Calculated properties

formula & space group & case & method & remark & result & measured \\
\hline
CaMn₂Bi₂ & P2₁/m & - & r²SCAN shifted to the HSE06 gap & - & calculated absorption onset energy minus bandgap 0.27 eV; E_onset (direct absorption, α = 10/μm) 1.34 eV; α at 589 nm (direct transitions only) 37 per μm; ideal solar cell efficiency η (thickness L = 0.5 μm, direct absorption) 6.6 % & - \\
perovskite KTO & - & -1.5% biaxial strain in the (110) plane & GGA-PBEsol & without LO-TO splitting & maximum zone-center phonon frequency (no LO-TO splitting) 589 cm-1 & unstrained KTaO3 (Pm-3m): highest zone-centre phonon 543 cm⁻¹ (powder, 300 K, infrared reflectivity) \\
BaLaFe₂O₆ & P4/mmm & - & r²SCAN+U & - & shear modulus 95.5 GPa; E 242 GPa; ν 0.27; ρ 6.59 g/cm^3; K 173 GPa; A_U 0.16 & - \\
Na₃LaNp₂Se₆ & C2/m & - & r²SCAN+rVV10 & - & enthalpy of formation -1.83 eV/atom & - \\
La₃CuGaSe₇ & P6₃ & - & r²SCAN+rVV10 & - & principal EFG component V_zz at the La site 6.80 ×10²¹ V/m²; η of the EFG at La 0.85; absolute value of eQV_zz/h at the lanthanum nucleus 33.9 MHz; La NQR frequency ν_NQR (highest line) 6.69 MHz; principal EFG component V_zz at the Cu site 3.95 ×10²¹ V/m²; η of the EFG at Cu 0.00 & - \\
RbUTaS6 & P312 & - & r²SCAN + SOC & - & SOC-corrected r2SCAN band gap 0.98 eV & - \\
RbAuS3 & C2/c & (010) surface & r2SCAN meta-GGA & - & surface ionisation energy 4.68 eV & - \\
tin(II) phenylphosphonate & Cc & - & HSE06 hybrid DFT & - & calculated E_g (monolayer) 4.69 eV & - \\